Sr2RhP in R3m was studied in r2SCAN+rVV10, where its average volume of strontium atoms by Bader partitioning equals 35.1 Å3, its average volume of rhodium atoms by Bader partitioning equals 25.9 Å3 and its average volume of phosphorus atoms by Bader partitioning equals 24.5 Å3.

Within r²SCAN, LaPd4Cu in Cmmm is found to have a shortest Pd–Cu bond length of 2.59 Å and a shortest La–Pd bond length of 2.98 Å.

Rh2CuZn8 in No. 71 was studied in r²SCAN, where its orbital-resolved DOS at E_F for Rh 4d (eV⁻¹ per Rh atom) equals 0.46, its orbital-resolved DOS at E_F for Cu 3d (eV⁻¹ per Cu atom) equals 0.063 and its orbital-resolved DOS at E_F for Zn 3d (eV⁻¹ per Zn atom) equals 0.009.

Within r²SCAN, NiPt in No. 187 is found to have a V_zz(Ni) of 3.71 ×10²¹ V/m², a Ni quadrupolar asymmetry parameter η_Q of 0.00, a magnitude of the Ni quadrupole coupling constant of 14.5 MHz and a Ni NQR frequency ν_NQR (highest line) of 7.27 MHz.

ordered Ba0.5Sr0.5AlSi in No. 164 was studied in r²SCAN, where its interband contribution to ε_2 at 0.5 eV equals 7.1, its interband contribution to ε_2 at 0.75 eV equals 7.9, its interband contribution to ε_2 at 1 eV equals 11, its interband contribution to ε_2 at 1.25 eV equals 7.6, its interband contribution to ε_2 at 1.5 eV equals 5.4 and its interband contribution to ε_2 at 2 eV equals 7.3.

AuAgIn2 in No. 156 was studied in WC (remark: doubtful: it includes the strain energy of another functional's geometry), where its formation energy per atom equals 0.0 eV atom⁻¹.

Within r2SCAN and r2SCAN+rVV10, trigonal Te in No. 152 is found to have an ε_inf of 32.8, an ionic dielectric constant ε_ion of 10.5, a RI of 5.73, a n_max − n_min of 1.416, a reflectance in the transparent region below the gap of 0.494 and an electronic polarizability of 7.47 Å³ per formula unit. Experiment gives it an electronic permittivity of 23 (in the basal plane), a refractive index of 4.8 (trigonal, polycrystal, extrapolated to infinite wavelength) and a size of the birefringence of 1.45 (single crystal).

Within r2SCAN+rVV10, amorphous Si0.95Y0.05O0.439N1.024 (remark: a learned potential made the glass) is found to have a clamped-ion relative permittivity of 3.64 and a static dielectric constant of 8.09.

Mg3MnAu6 in No. 11 was studied in r²SCAN, where its D(E_F) equals 0.32 per eV per atom.

Ti2Co in No. 63 was studied in r²SCAN, where its shortest Ti–Co bond length equals 2.33 Å.

Within r2SCAN+U shifted to the HSE06 gap, Ti3Sn2V(PO4)6 in No. 146 is found to have a refractive index at 589 nm (E ⊥ c) of 1.89 and a n_c(589 nm) of 1.67.

Zr6CuBi2 in No. 189 was studied in PBEsol, where its formation energy per atom equals -0.4 eV atom⁻¹.

Within PET-MAD, Reuss's bound at 300 K, on a structure that the potential relaxed and DFT didn't, B2 MgAg in Pm-3m is found to have a bulk modulus B_0 of 61 GPa. Experimentally, it has a bulk modulus of 66.2 GPa (single crystal, 250 K, adiabatic).

CaP in P-62m was studied in r²SCAN, where its electron Fröhlich coupling constant equals 0.808, its polaron binding energy E_pol (electron) equals 31 meV, its conduction-band polaron mass equals 0.39 m0, its hole polaron coupling constant (Froehlich alpha) equals 0.754, its polaronic binding energy of a hole equals 29 meV and its m_pol (holes) equals 0.59 m0.

Within r2SCAN+rVV10, Y2H2Br3Cl in P3m1 is found to have an yttrium 4d occupation number per atom of 1.8, a hydrogen 1s occupation number per atom of 1.2, a VBM-referenced center of mass of the occupied H 1s partial DOS of -2.23 eV, a bromine 4p occupation number per atom of 5.3, a VBM-referenced center of mass of the occupied Br 4p partial DOS of -2.00 eV and a chlorine 3p occupation number per atom of 5.4.

Within PBEsol, HfNi6Al in No. 123 is found to have a lowest Γ-point phonon frequency excluding acoustic modes (imaginary reported as negative) of 129.5 cm-1, a phonon resistivity ρ_ph perpendicular to c at T = 300 K of 17.68 μΩ-cm, a phonon-limited resistivity along the c axis at 300 K of 21.23 μΩ-cm, an electron-phonon coupling strength λ of 0.116 and an electron MFP at 300 K of 13.95 nm.

Within BLYP+D3(BJ), Cd substituting for Al (next to 1 Al and 3 Te) in GaAl2Te3 in C2/m (1 in 12) (remark: doubtful: the moment doesn't fit the electron count, so bands are partly filled on this k-mesh) is found to have a theoretical width of the largest electronic gap close to E_F of 1.079 eV and a theoretical ε(lowest unoccupied) − ε(highest occupied) of 0.000 eV.

Within r²SCAN, ZrNi4As2 in No. 136 is found to have an average QTAIM charge of Zr of 1.68 e, an average QTAIM charge of Ni of -0.06 e and an average QTAIM charge of As of -0.72 e.

antifluorite Mg2Si was studied in r²SCAN, where its formation energy per atom equals -0.2 eV atom⁻¹. In experiments on it, the formation enthalpy is -63.59 kJ/mol (cubic).

Ti2Rh2Co2ZnAl in No. 115 (ordered P-4m2 structure with 100% unlike-atom pairs) was studied in r²SCAN, where its V/N equals 13 Å³/atom.

Within r2SCAN+rVV10, CsAmCl3 in P4/mbm is found to have a formation energy per atom of -2.5 eV atom⁻¹.

C29H33BNO2P in No. 1 was studied in r2SCAN+rVV10, where its V_zz(N) equals -11.7 ×10²¹ V/m², its N quadrupolar asymmetry parameter η_Q equals 0.08, its magnitude of the N quadrupole coupling constant equals 5.78 MHz and its N NQR frequency ν_NQR (highest line) equals 4.45 MHz.

Within r²SCAN, Tl2SiF6 in No. 225 is found to have an electron Fröhlich coupling constant of 5.97, a hole polaron coupling constant (Froehlich alpha) of 9.89 and an average energy of the polar longitudinal-optic modes of 25 meV.

Within HSE06+D3, Ba3MgCd5As6 in Pnma is found to have a theoretical smallest valence-to-conduction band separation at the same k-point of 1.20 eV, a theoretical E_g (with SOC) of 1.11 eV, a theoretical density of 6.26 g/cm³ and a formation energy ΔE_cp relative to the most competing phases of 37 meV atom⁻¹.

Li3RhH6 in No. 62 was studied in r2SCAN shifted to the HSE06 gap, where its refractive index in the long-wavelength limit equals 2.02, its ε_inf equals 4.06, its optical constant n at 589 nm equals 2.08, its long-wavelength birefringence equals 0.073, its birefringence at 589 nm equals 0.093 and its V-number equals 21.

Within r2SCAN + SOC, ordered AgSn0.5Si0.5Te2 in No. 42 (remark: The undoped crystal's own electrons and holes change the coefficient by 10 μV/K or more up to 10¹⁸ per cm³ at 600 K and up to 10¹⁹ at 900 K, and the second set's often at heavier doping and lower temperature too. Those values, of which some even have their sign reversed, hang on the gap, and on giving electrons and holes the same relaxation time. r2SCAN usually makes a gap too narrow. HSE06 gives these bands a gap of 0.70 eV) is found to have an a-axis Seebeck coefficient α_a (undoped, T = 300 K) of -198 μV K⁻¹, an a-axis Seebeck coefficient α_a (undoped, T = 600 K) of -134 μV K⁻¹, an a-axis Seebeck coefficient α_a (undoped, T = 900 K) of -106 μV K⁻¹, a thermoelectric power of the undoped crystal parallel to the b axis at 300 K of -73 μV K⁻¹, a thermoelectric power of the undoped crystal parallel to the b axis at 600 K of 85 μV K⁻¹ and a thermoelectric power of the undoped crystal parallel to the b axis at 900 K of 15 μV K⁻¹.

Within r²SCAN, PbZrO3 in No. 8 is found to have a valence-band separation E_v1 − E_v2 of 0.08 eV.

CaCoIn6 in No. 123 was studied in r²SCAN, where its D(E_F) equals 0.46 per eV per atom.

Within PBEsol + SOC, ThRhSi3 in No. 107 is found to have a ρ (I ∥ a) at 300 K of 23 μΩ-cm and a c-axis resistivity at 300 K of 50 μΩ-cm.

Within r²SCAN, SrCoSn2 in Cmcm is found to have a resistivity–mean free path product along the worst axis of 85.9 ×10⁻¹⁶ Ω m².

Within r²SCAN, CaAu2Ge2 in No. 139 is found to have a theoretical density of 9.41 g/cm³. In experiments on it, the density is 9.58 g/cm³ (ThCr2Si2 type, X-ray density, X-ray diffraction).

Within strained cells' levels (r2SCAN, without spin-orbit coupling), ordered Mg0.75Zn0.25Te in No. 215 (temperature: 900, bands: hse06, carriers: holes, doping: 19) is found to have a deformation potential constant for holes of 1.2 eV.